Simulation summary

At the DFT-HSE06 level, orthorhombic Ba2CeMnO5 (Pnma, no. 62) shows a magnetization M of 0.0 μB/atom.
At the DFT-r2SCAN level, rock-salt niobium carbide shows a compression modulus of 313 GPa. As measured, NbC (Fm-3m) has a bulk modulus of 281 GPa (powder, synchrotron X-ray diffraction in a diamond anvil cell to 38 GPa).
According to r²SCAN+U, monoclinic Cu3F12K2Pd (C2, no. 5) has a volume per atom of 15 Å3/atom.
According to DFT-r2SCAN, cubic AlFe2Mn (F-43m, no. 216) (remark: doubtful: the cell may not be fully relaxed) has a largest single-site spin moment (m_max) of 3.241 μB.
According to DFT-PBEsol, tetragonal Fe2Mn4NiPdPt2 (I4mm, no. 107) has a volume per atom of 13 Å3/atom.
At the DFT-r2SCAN level, cubic NiSiSr (P2_13, no. 198) shows an average QTAIM atomic volume of Sr of 19.3 Å^3, an average QTAIM atomic volume of Ni of 20.2 Å^3 and an average QTAIM atomic volume of Si of 22.7 Å^3.
According to DFT-HSE06, a neutral yttrium-on-calcium antisite defect (Y_Ca) in cubic AgCaInY (F-43m, no. 216) (32-atom cell) has an electronic DOS in a window of about ±0.4 eV centered on the Fermi energy of 0.408 states/eV per atom.
At the r²SCAN+rVV10 level, monoclinic C15H18O3S (P2_1, no. 4) shows a formation energy per atom of -0.2 eV atom⁻¹.
At the DFT-r2SCAN level, cubic O8Sr6Ti (Fm-3m, no. 225) (remark: without LO-TO splitting) shows an ω_max(Γ) of 549 1/cm.
At the PET-MAD-S 1.6 (machine-learned potential) level, orthorhombic PdSSi (Pca2_1, no. 29) shows a formation energy per atom of -0.5 eV atom⁻¹.
At the DFT-PBEsol level, a trigonal Ca2Cu4GeSi(10-10) slab (P-3m1, no. 164) (7.1 Å film) shows an E_vac − E_F of 3.5 eV.
At the DFT-r2SCAN level, PbLa2Te4 (I-42d) shows a magnetization M of 0.0 μB/atom.
At the r²SCAN+rVV10 level, rhombohedral Br6HgNpRb2 (R-3, no. 148) shows an electron density-of-states effective mass of 12 m₀, a 300 K effective density of conduction-band states N_C of 1e+21 per cm³, an energy separation to the next conduction band of the same spin of 0.00 eV, an effective hole mass of 2.2 m₀, a DOS effective mass m*_DOS (holes) of 2.1 m₀ and a valence-band effective DOS at 300 K of 7.6e+19 per cm³.
According to r²SCAN+rVV10, a monoclinic MnNbS5(201) slab (P2_1/m, no. 11) (terminated by half a layer of S, with 2 S, half a layer of S and S beneath) has an E_vac − E_F of 5.0 eV.
At the DFT-r2SCAN level, La4IrCu3 (Pmm2) shows a net spin moment μ_S from a spin-orbit calculation of 0.37 μB per formula unit.
At the r²SCAN+rVV10 level, monoclinic F8OSb2 (P2/c, no. 13) shows an electron density-of-states effective mass of 1.0 m₀, a 300 K effective density of conduction-band states N_C of 2.5e+19 per cm³, an energy offset of the second conduction band from the first of 0.11 eV, an effective hole mass of 37 m₀, a DOS effective mass m*_DOS (holes) of 19 m₀ and a valence-band effective DOS at 300 K of 2.1e+21 per cm³.